DFT results

W2O3(PO4)2 in Pnma, F-on-O substitution, Wyck. 4c, x/a = 0.49, y/b = 0.25, z/c = 0.11 | DD-RSH-CAM (remark: further charges may be stable) | charge-state transition level (+/0) referenced to the VBM 4.09 eV | charge-state transition level (+/0) under the CBM 1.65 eV
Nb2Co3Ir3 in Pmmm | r2SCAN meta-GGA | unscreened plasma frequency 3.37 eV | RMS Fermi velocity 3.20 ×10⁵ m/s | ρλ 15.5 ×10⁻¹⁶ Ω m² | lowest free-carrier plasma energy 2.86 eV | maximum plasma energy ħω_p 4.14 eV | ρ × λ (best axis) 9.62 ×10⁻¹⁶ Ω m²
scandium niobate in Pnc2, N-on-O substitution, Wyck. 4c, x/a = 0.34, y/b = 0.74, z/c = 0.57 | r²SCAN with HSE06 band edges (remark: further charges may be stable) | photoluminescence linewidth at room temperature for recombination of a conduction-band electron with the defect in charge state 0 0.66 eV
EuIBr in Pnma, at 600 kelvin | r²SCAN+rVV10 | cubic force at classical thermal amplitudes (% of harmonic) 28 | percentage contribution of four-phonon processes to the scattering of heat-carrying phonons 20 | percent of lattice heat conduction due to interband phonon tunneling 32
Ga2AlN2P in Imm2, (100) biaxial strain, ε = +1% | MACE-MPA-0 (machine-learned potential) | energy relative to the unstrained structure 1.889 meV atom⁻¹ | mean in-plane stress σ_∥ (positive = tensile) 2.143 GPa
Li2MgGeS4 in I-4 | RPA@r²SCAN | E_f -1.3 eV per atom
Ga2Se3 in I41md, electrons | HSE06 + SOC | S (300 K, doping 1e+18 cm⁻³) -493 μV K⁻¹ | S (300 K, doping 1e+19 cm⁻³) -302 μV K⁻¹ | S (300 K, doping 1e+20 cm⁻³) -134 μV K⁻¹ | S (300 K, doping 1e+21 cm⁻³) -47 μV K⁻¹
AsTe in Fm-3m | PET-OMat-S (machine-learned potential) | volume 26 A^3/atom
Pd6Zn2As in P42/mnm | r2SCAN meta-GGA | unscreened plasma frequency 4.43 eV | RMS Fermi velocity 5.34 ×10⁵ m/s | ρλ 14.9 ×10⁻¹⁶ Ω m² | lowest free-carrier plasma energy 4.29 eV | maximum plasma energy ħω_p 4.50 eV | ρ × λ (best axis) 14.9 ×10⁻¹⁶ Ω m²
CoPt2Fe2 in I4mm | GGA-PBEsol | E_f -0.1 eV per atom
copper zinc tin sulfide in I-4, uniaxial [001] strain of -3% | PET-OMat-S+D3(BJ) (machine-learned potential) | directionally averaged lattice thermal conductivity κ_L at room temperature 9.453 W m-1 K-1 | phonon thermal conductivity κ_ph in the plane normal to c at room temperature 9.608 W m-1 K-1 | phonon thermal conductivity along the c-axis at room temperature 9.142 W m-1 K-1 | average lattice thermal conductivity of the isotopically pure crystal at room temperature 9.623 W m-1 K-1 [experimental value: unstrained Cu2ZnSnS4 (I-4): thermal conductivity = 5.1 W/(m K) (single crystal, 295 K, 3-omega method), thermal conductivity = 4.72 W/(m K) (300 K)]
LiFe(CO3)(SO4) in P21 | HSE06 hybrid DFT | theoretical minimum direct band gap 3.33 eV
Sn3TaSe6Te2 in P2/m | r2SCAN meta-GGA | density of electronic states g(E) within roughly 0.4 eV on either side of the Fermi level 0.223 states/eV per atom
V2AlB6 in P6/mmm | r2SCAN meta-GGA | elastic stiffness C11 625 GPa | elastic stiffness C12 113 GPa | elastic stiffness C13 84.5 GPa | elastic stiffness C33 383 GPa | elastic stiffness C44 168 GPa
dithallium telluride in P-3m1 | r2SCAN meta-GGA | softest optical mode frequency at q = 0 (negative if unstable) 52.70 cm^-1
Ni2IrZnB in P4/mmm | r2SCAN meta-GGA | minimum Ni–B interatomic distance 1.91 Å | minimum Ir–B interatomic distance 2.00 Å | minimum Ir–Zn interatomic distance 2.70 Å
Cd2SnGeP4 in I-4, neutral missing P atom, P-rich limit | r2SCAN meta-GGA | E_form 1.9 eV
Hf5ZnBi3 in P63/mcm | r2SCAN meta-GGA | imaginary part of the interband dielectric function at 3 eV 15 | imaginary part of the interband dielectric function at 5 eV 13
RbCaH2F in P4/mmm | r2SCAN meta-GGA | m_e* 0.52 mₑ
HgSO3F2 (1 0 0) in P21/c | r²SCAN+rVV10 | surface semilocal IP 8.40 eV | CBM depth below vacuum (semi-local functional) 6.24 eV
Ni2Pt3Au in P4/mmm | r2SCAN meta-GGA | ratio of absorption cross-section to particle volume for a small sphere suspended in water at wavelengths of 400 to 700 nm 15 μm²/μm³ | ratio of absorption cross-section to particle volume for a small sphere suspended in water at wavelengths of 700 to 1350 nm 3.2 μm²/μm³
B2 VRu in Pm-3m | r2SCAN meta-GGA | real relative permittivity (n² − k²) at 633 nm 7.6 | absorptive part ε_2 of the complex permittivity for 633 nm light 33
Sc4GePSe2 in P2/m | r2SCAN meta-GGA | V_zz(Ge) 0.36 ×10²¹ V/m² | Ge-site field-gradient asymmetry parameter 0.93 | abs(C_Q) for Ge 1.73 MHz | highest pure quadrupole resonance frequency of germanium 0.267 MHz | V_zz(P) 0.20 ×10²¹ V/m² | P-site field-gradient asymmetry parameter 0.95
Sr2Nb5O9 in P4/mmm | r²SCAN+rVV10, for the best-conducting or the mean polarisation | ħω at interband Im ε = 1 (best-conducting or mean polarization) 0.52 eV